Cu₂MgV₂O₈ [P2₁/c]; DFT-r2SCAN; energy above the ground-state hull 2 meV per atom; cohesive energy Ec 5.29 eV atom⁻¹; D_calc 4.12 g/cm³
Rh3ZnGa2 [P4/mmm]; DFT-r2SCAN; average interband ε₂ between 800 and 2500 nm 17
beta-MoB2 [R-3m]; DFT-r2SCAN; formation energy per atom -0.45 eV atom⁻¹; vs experimental value: MoB2 (hexagonal, P6/mmm): formation enthalpy -96.2 kJ/mol (298 K)
C7H6ClNO5 [P-1]; r²SCAN+rVV10; absolute value of eQV_zz/h at the chlorine nucleus 73.0 MHz; Cl NQR frequency ν_NQR (highest line) 36.6 MHz
Sc₂ZrAl₆ (101̄0) [P6/mmm], 19.9 Å thick film; optB86b-vdW; vacuum work function 4.41 eV
imiterite (Ag₂HgS₂) [P2₁/c], (010)-oriented surface, 15.7 Å thick film; DFT-HSE06; calculated min. direct gap 1.585 eV
Th6RuTe2 [P-62m]; r²SCAN+rVV10; shortest Th–Ru distance 2.87 angstrom; shortest Th–Te distance 3.26 angstrom
Y2CuGe [P21/m]; DFT-r2SCAN; absolute value of eQV_zz/h at the germanium nucleus 3.17 MHz; Ge NQR frequency ν_NQR (highest line) 0.527 MHz
Rb₃Sr₂NpO₆ [C2/m]; r²SCAN+U; energy above the ground-state hull 0.0 meV per atom; D_calc 5.67 g/cm³
Sc₃CuSn₃ [C2/m]; DFT-r2SCAN; DOS at the Fermi level 0.58 per eV per atom
MgZn2-type ZrRe₂; DFT-r2SCAN; electron-phonon coupling strength 0.96; percentage of the electron-phonon coupling constant λ from the three lowest branches 14 %; superconducting transition temperature 8.9 K; anisotropic superconducting transition temperature 8.8 K; Tc (McMillan) 9.0 K; critical temperature Tc estimated with the Allen–Dynes equation 9.4 K; vs experimental value: electron–phonon coupling constant 0.69 (hexagonal C14 Laves (MgZn2-type), by McMillan's formula, heat capacity and Tc with McMillan inversion), superconducting temperature 6 K
Ca₈In₂Al [Immm]; DFT-r2SCAN; Al atomic magnetic moment μ(Al) -0.03 Bohr magnetons
TlPb2CeBr8 [P2/m]; r²SCAN+U; average electron effective mass 23.00 m0
LaMg₂P₂ [P3̄m1]; DFT-PBEsol; net magnetic moment μ 0.00 μB/atom
NbPtCu [P6̄m2]; DFT-r2SCAN; modulus of rigidity 75.8 GPa; elastic modulus (E) 204 GPa; Poisson ratio (ν) 0.35; D_calc 13.1 g/cm³; K 224 GPa; universal anisotropy factor AU 1.1
K₂ThI₄Br₂ [C2/m]; r²SCAN+rVV10; calculated bandgap energy 3.56 eV
LiInMo₃O₈ [P3m1], hydrogen in an interstitial position, in the growth limit that most favours this defect; r²SCAN with HSE06 band edges; formation energy (EF = Eg/2) 1.02 eV
AgCuAl2O4 [P-6m2]; DFT-r2SCAN; first moment of the normalized silver partial phonon density of states 141 cm-1; first moment of the normalized copper partial phonon density of states 172 cm-1; first moment of the normalized aluminum partial phonon density of states 423 cm-1; first moment of the normalized oxygen partial phonon density of states 520 cm-1
FeCoPt₂ [P4/mmm]; DFT-r2SCAN; saturation magnetic polarisation Js 1.27 T; spin polarization at the Fermi level -34 %
glassy ZrO₂, gold in an interstitial position, averaged over sites; DFT-HSE06 (remark: this method failed its lab check; a learned potential made the glass); (0/−) defect level above the top of the valence band 3.08 eV; (0/−) defect level below the bottom of the conduction band 2.13 eV; (3+/+) defect level above the top of the valence band 1.53 eV; (3+/+) defect level below the bottom of the conduction band 3.67 eV; (+/−) defect level above the top of the valence band 3.51 eV; (+/−) defect level below the bottom of the conduction band 1.69 eV
glassy Si₃Te₅Se₂; r²SCAN+rVV10 (remark: a learned potential made the glass); material density 4.24 g/cm³
C₅H₄CuO₄ [P4₁2₁2]; r²SCAN+rVV10 shifted to the HSE06 gap; photon energy at which the direct absorption coefficient reaches 1 μm⁻¹ 4.12 eV; calculated absorption onset energy minus bandgap 0.00 eV; photon energy at which the direct absorption coefficient reaches 10 μm⁻¹ 4.33 eV; optical absorption coefficient for vertical transitions at a wavelength of 589 nm 0.00 per μm; theoretical maximum power conversion efficiency of a 0.5 μm thick solar cell from direct absorption 0.0 %
Pt4Cu3 [R3]; DFT (LDA); calculated bandgap energy 0.00 eV
LaRhAg2 [I4/mmm]; DFT-r2SCAN; elastic modulus c11 131 GPa; elastic modulus c12 116 GPa; elastic modulus c13 64.8 GPa; elastic modulus c33 126 GPa; elastic modulus c44 35.8 GPa; elastic modulus c66 59.6 GPa
Y2ZnS4 [Pnma], F on S's site, site 4c at 0.07 0.25 0.74; r²SCAN with HSE06 band edges; photoluminescence linewidth at 300 K for recombination of a valence-band hole with the defect in charge state -1 0.56 eV
C₁₂H₁₂I₃N₂Sb [P1̄]; r²SCAN+rVV10; n(Sb 5s) per atom summed over filled states 1.9; Sb 5s-band center vs. VBM (occupied states) -7.87 eV; n(Sb 5p) per atom summed over filled states 2.1; Sb 5p-band center vs. VBM (occupied states) -3.57 eV; n(I 5p) per atom summed over filled states 5.4; I 5p-band center vs. VBM (occupied states) -1.49 eV
periclase (magnesia); r²SCAN0; characteristic Debye temperature Θ 982 K; vs experimental value: Debye temperature 950 K (cubic, single crystal)
Na₂Ti₆O₁₃ (disodium hexatitanate) [C2/m]; DFT-r2SCAN; r2SCAN gap without SOC 3.46 eV; vs experimental value: band gap 3.5 eV (powder)
KLi4TlBi2 [P4/mmm]; DFT-r2SCAN; mean atomic volume 23.8 Å³/atom
K2PbTe3O12 [R-3m]; DFT-r2SCAN; energy above the ground-state hull 0.0 meV per atom; cohesive energy Ec 3.79 eV atom⁻¹; D_calc 5.26 g/cm³; formation energy per atom including spin-orbit coupling -1.239 eV atom⁻¹
Cd4ZnSeTe4 [I-4m2], -0.75% biaxial strain in the (001) plane; DFT (LDA); mean atomic volume 31.0 Å³/atom
PuCo₂ [Fd3̄m]; optPBE-vdW (remark: doubtful); min. optical phonon freq. at Γ (imag. as negative) 69.40 cm-1